According to r2SCAN+rVV10, cubic germanium monotelluride has a theoretical density of 6.33 g/cm^3 and an atomisation energy per atom of 3.30 eV per atom. When it is measured, the density is 6.19 g/cm³ (β, cubic). When GeTe (R3m) is measured, the cohesive energy is 589 kJ/mol (heats of formation).

At the DFT-r2SCAN level, AgMgPdSn (F$\bar{4}$3m, No. 216) shows a DOS near E$_F$ (about ±0.2 eV) of 0.240 states/eV per atom and a mean magnitude of the group velocity on the Fermi surface of 11.66 10⁵ m/s.

At the r2SCAN+rVV10 level, NaBr$_2$ (I4/mmm, No. 139) shows a theoretical density of 3.54 g/cm^3, a ΔE vs. competing phases of 112 meV atom⁻¹, an atomisation energy per atom of 2.45 eV per atom and a N(E$_F$) of 0.14 per eV per atom.

At the r2SCAN+U+rVV10 level, scacchite (manganese chloride) shows a theoretical density of 3.05 g/cm^3 and a ΔE vs. competing phases of -207 meV atom⁻¹. As measured, it has a density of 2.988 g/cm³ (scacchite, 298 K, X-ray diffraction).

At the DFT-r2SCAN level, KYTe2 (R-3m) shows an effective electron mass m$_n$* in the direction of lowest mass of 0.45 m_0, a largest principal value of the conduction-band effective mass tensor of 0.81 m_0, an electron DOS mass of 1.478 m_0, an energy separation to the next conduction band at the CBM of 2.00 eV, a hole effective mass in the lightest direction of 0.395 m_0 and a highest hole effective mass in any crystal direction of 2.785 m_0.

At the DFT-r2SCAN level, sodium tetrachloroberyllate (Pna2$_1$, No. 33) shows a magnetic moment of 0.00 μ_B/atom.

At the DFT-PBE level, Co$_6$AlGe$_6$ (P6/mmm, No. 191) shows a theoretical density of 7.91 g/cm^3, a ΔE vs. competing phases of 121 meV atom⁻¹, an atomisation energy per atom of 4.44 eV per atom and a N(E$_F$) of 0.34 per eV per atom.

At the DFT-PBEsol level, SrPt$_3$P (I4mm, No. 107) shows an ω$_{ln}$ of 13.4 meV, an intrinsic London penetration depth of 69 nm, a clean-limit coherence length of 64 nm, a superconducting gap variation over the Fermi surface of 37 % and a λ × mean-squared phonon energy of 275 meV².

At the DFT-r2SCAN level, B11 TiAu (P4/nmm, No. 129) shows a DOS near E$_F$ (about ±0.2 eV) of 0.503 states/eV per atom and a mean magnitude of the group velocity on the Fermi surface of 4.443 10⁵ m/s.

At the DFT-r2SCAN level, K2TlAsS3 (Cm) shows a formation energy of -0.86 eV per atom.

At the r2SCAN+rVV10 level, Hf$_2$O$_3$Se (P2$_1$, No. 4) shows a magnetic moment of 0.00 μ_B/atom.

At the r2SCAN, of the electrons alone, at long wavelengths level, potassium hexafluoroarsenate (F$\bar{4}$3m, No. 216) shows a birefringence of 0.000 and an index of refraction of 1.341.

At the HSE06@PBE level, niningerite (magnesium sulphide) (at 5 gigapascals) shows a calculated band-gap energy of 4.03 eV.

At the r2SCAN+D4 level, Bi$_2$AlTe$_2$BrCl$_4$ (C2/c, No. 15) shows a formation energy of -1.11 eV per atom.

According to DFT-PBE, ThCoIn$_5$ (P4/mmm, No. 123) has a formation energy of -0.21 eV per atom.

According to DFT-r2SCAN, A-lanthana has a calculated band-gap energy of 4.24 eV. Experiment gives it a band gap of 6.0 eV.

At the DFT-r2SCAN level, GdRuBe$_4$ (P$\bar{6}$m2, No. 187) shows a theoretical density of 6.20 g/cm^3, an atomisation energy per atom of 4.35 eV per atom and a N(E$_F$) of 0.43 per eV per atom.

At the DFT-PBEsol level, BaPbTi$_2$O$_6$ (I4mm, No. 107) shows a static ε$_r$ of 228.5.

At the r2SCANh level, Lu$_3$TaO$_7$ (C222$_1$, No. 20) shows a mean atomic volume of 12.7 A^3/atom.

According to DFT-HSE06, Rb2Be2O3 (P21/c) has a calculated direct gap E$_g$^dir of 5.13 eV.

According to DFT-r2SCAN, Cs$_2$RbCl$_2$ (R$\bar{3}$m, No. 166) has a smallest principal plasma frequency ħω_p of 0.04 eV, an α$_{sol}$ (flat surface) of 79 %, a plasmonic quality factor −ε$_1$/ε$_2$ at 633 nm of 0.00, a reflectance R at λ = 633 nm of 1 %, a difference in %R between polarizations (λ = 633 nm) of 0 points and an intermediate-to-maximum principal plasma frequency ratio of 1.

At the optB86b-vdW level, Au$_4$P$_2$S$_6$ (P1, No. 1) shows a formation energy of -0.09 eV per atom.

At the r2SCAN+D4 level, Zr2BCl2 (P-3m1) shows a plasmonic quality factor −ε$_1$/ε$_2$ at 633 nm of 0.00, a reflectance R at λ = 633 nm of 36 % and an α$_{sol}$ (flat surface) of 62 %.

According to DFT-r2SCAN, URuGe (Pnma, No. 62) (remark: the magnetic order is undecided) has a site magnetic moment (max.) of 1.90 μ_B and a magnitude of the spin polarisation P at the Fermi energy of 0.0 %.

At the vdW-DF3-opt2 level, Zn$_2$PtTe$_2$I$_4$ (P$\bar{3}$m1, No. 164) shows a magnetic moment of 0.00 μ_B/atom.

According to r2SCAN, for the best-conducting or the mean polarisation, SrHg$_2$IF (P4/nmm, No. 129) has a photon energy for an interband contribution of 1 to the imaginary permittivity (light polarized along the best-conducting direction or polarization-averaged) of 2.14 eV and an energy of the lowest-lying plasmon mode for the most conducting or the mean polarization of 0.79 eV.

According to DFT-r2SCAN, Y3Al4C5 (P63/mmc) has a mean atomic volume of 13.5 A^3/atom.

According to DFT-r2SCAN, ytterbium orthoaluminate (Pnma, No. 62) has a site magnetic moment (max.) of 0.93 μ_B, a saturation magnetization of 0.23 T and an energy gain of the FM state over the most stable alternative spin configuration of 1 meV per magnetic atom. Experiment gives it a saturation moment per atom of 0.76 μB (2 K, angle-dependent magnetisation at 5 T).

At the phonons alone in r2SCAN, at 300 K level, AlZr2SiTe2 (P-4m2) shows an electron MFP at 300 K from r²SCAN of 12.7 nm.

At the DFT-r2SCAN level, Hf3Pb (I4/mmm) shows a ħω_p (r²SCAN) of 3.94 eV, a ρ(300 K) for 8 nm × 8 nm wire from r2SCAN of 53.6 micro-ohm cm, an electrical resistivity due to phonon scattering at 77 K, calculated with Ziman's formula and the r2SCAN functional of 7.69 micro-ohm cm, a temperature coefficient of the phonon-limited resistivity at 300 K in r2SCAN of 0.35 % per K, a Drude relaxation time at 300 K (r2SCAN) of 8.3 fs and a r2SCAN electrical resistivity anisotropy ratio (max/min) of 1.27.

At the PET-MAD-S 1.6 (machine-learned potential) level, Ge$_2$Sn (P3m1, No. 156) (biaxial ε$_∥$ = -2.25%, (0001) plane) shows a total energy per atom referenced to zero strain of 9.219 meV atom⁻¹ and an average of the two in-plane principal stresses (tension taken as positive) of -2.487 GPa.

According to DFT-PBEsol, scheelite-type strontium molybdate (I4$_1$/a, No. 88) has a lattice parameter along the a axis of 5.390 Å, a unit-cell parameter c of 11.90 Å, a theoretical density of 4.755 g/cm^3, a nearest-neighbor distance averaged over all atoms of 1.908 Å and an average distance d$_{avg}$ from Sr to the 8 nearest atoms of 2.579 Å. When it is measured, a = 5.396, c = 12.023 Å (scheelite, 303 K, X-ray powder diffraction) and the density is 4.701 g/cm³ (tetragonal, 298 K).